According to DFT (r2SCAN), RaBaCo2O6 (space group Pmc21) has a calculated E_g (direct) of 1.29 eV.

At the GFN1-xTB (tight binding) level, Mo3WS4Se4 (space group P3m1, no. 156) (+2.4% equibiaxial strain in (0001)) (remark: doubtful: it relaxed to a cell whose proportions differ from the given one's by over 8%) shows an atomic volume of 19.4 Å^3/atom.

According to DFT (r2SCAN), TlMnAs (space group P4/nmm, no. 129) has a net magnetic moment μ of 0.00 Bohr magnetons per atom.

At the DFT (r2SCAN) level, In5ZnCo2 (space group Pnnm, no. 58) shows a density of 8.00 g cm⁻³, an energy relative to competing phases of 15 meV per atom, a cohesive energy of 2.89 eV per atom and a total density of states (TDOS) at E_F of 0.10 per eV per atom.

According to DFT (r2SCAN), PtCuAl2 (space group P4/mmm) has a (ρλ)_ab of 10.19 10⁻¹⁶ Ω m² and a ρ_0λ along c of 9.159 10⁻¹⁶ Ω m².

At the DFT (PBEsol) level, TiMnCoSn (space group R-3m) shows a density of 8.66 g cm⁻³ and a total density of states (TDOS) at E_F of 0.25 per eV per atom.

At the optB88-vdW level, Na2O (space group Fm-3m, no. 225) (-1% uniaxial deformation along [001]) shows an atomic volume of 14.0 Å^3/atom. Experiment gives unstrained Na2O (Fm-3m) a volume of 14.25 Å³/atom (diffraction).

According to DFT (PBEsol), GaInN2 (space group R-3m, no. 166) (+1% uniaxial deformation along [0001]) has a Hill shear modulus of 93.14 GPa, a polycrystalline Young's modulus (Hill) of 241.2 GPa, an elastic constant C11 of 332.6 GPa, an elastic constant C12 of 165.2 GPa and an elastic constant C13 of 88.63 GPa.